Computed values

compound & space group & system & functional & remark & result & measured \\
\hline
δ′-Ti$_{2}$N & - & - & hybrid DFT (HSE06) & - & wavenumber of the lowest-lying optical phonon at the Brillouin zone centre (negative if imaginary) 226.6 cm^-1 & - \\
C$_{5}$H$_{12}$CuIN$_{2}$S & P-1, #2 & mobile holes (h⁺) & HSE06 + spin-orbit coupling & - & thermopower at 300 K for a doping level of 1e+18 cm⁻³ 669 μV/K; thermopower at 300 K for a doping level of 1e+19 cm⁻³ 471 μV/K; thermopower at 300 K for a doping level of 1e+20 cm⁻³ 278 μV/K; thermopower at 300 K for a doping level of 1e+21 cm⁻³ 116 μV/K & - \\
LaZn$_{4}$ on 3C-SiC(100) & - & - & r2SCAN with HSE06 band edges & this method failed its lab check & E$_{c}$ − E$_{F}$ at the interface 0.57 eV; E$_{F}$ − E$_{v}$ at the interface 1.65 eV & - \\
ordered Mg$_{0.5}$Zn$_{0.5}$S & I-42d, #122 & - & DFT (r2SCAN) & - & wavenumber of the lowest-lying optical phonon at the Brillouin zone centre (negative if imaginary) 102.7 cm^-1 & - \\
schreibersite (NiFe$_{2}$P) & - & - & DFT (r2SCAN) & - & modulus of elasticity in shear 73 GPa; Young's modulus E 192 GPa & - \\
Sr4PbO6 & R-3c & - & DFT (r2SCAN) & - & volume 16.1 A^3/atom & - \\
Cu$_{4}$Pd$_{15}$Fe & P4/mmm, #123 & - & DFT (r2SCAN) & - & total magnetic moment per atom 0.00 μ_B/atom & - \\
InSc$_{3}$Cu$_{3}$Ba$_{3}$O$_{12}$ & I222, #23 & - & r2SCAN+U & - & volume 13.7 A^3/atom & - \\
PuZnKBr$_{6}$ & P-31c, #163 & - & r2SCAN+U & - & mean K Bader volume 23.1 Å^3; mean Zn Bader volume 11.7 Å^3; mean Pu Bader volume 21.7 Å^3; mean Br Bader volume 41.4 Å^3 & - \\
millerite (NiS) & R3m & - & DFT (r2SCAN) & - & volume 13.9 A^3/atom & volume 13.96 Å³/atom (diffraction) \\
chalcopyrite MgSiN2 & I-42d & at 300 K & DFT (r2SCAN) & - & lattice thermal conductivity 63 W/m·K; lattice thermal conductivity κ$_{pure}$ of isotopically pure material 68 W/m·K; lattice thermal conductivity κ$_{L}$ for 100 nm grains 29 W/m·K; lattice thermal diffusivity (D$_{lat}$) 27 mm²/s; isochoric volumetric heat capacity 2.38 MJ/(m³ K); heat-capacity-weighted mean anharmonic linewidth relative to frequency (%) 0.36 & MgSiN2 (Pna21): thermal conductivity 23 W/(m K) (polycrystal, 300 K) \\
ordered Sr$_{0.25}$Ca$_{0.75}$MgSi & P-6m2, #187 & - & DFT (r2SCAN) & - & formation energy per atom -0.29 eV atom⁻¹ & - \\